AlB2-type PuB2 (P6/mmm): calculated and measured properties

### Density
| source | value | notes |
|---|---|---|
| DFT-PBE | 12.94 g/cm³ | calculated |
| measured | 12.674 g/cm³ | X-ray density |

### Volume
| source | value | notes |
|---|---|---|
| DFT-PBE | 11.36 Å³/atom | calculated |
| measured | 11.38 Å³/atom | diffraction |
| measured | 11.57 Å³/atom | diffraction |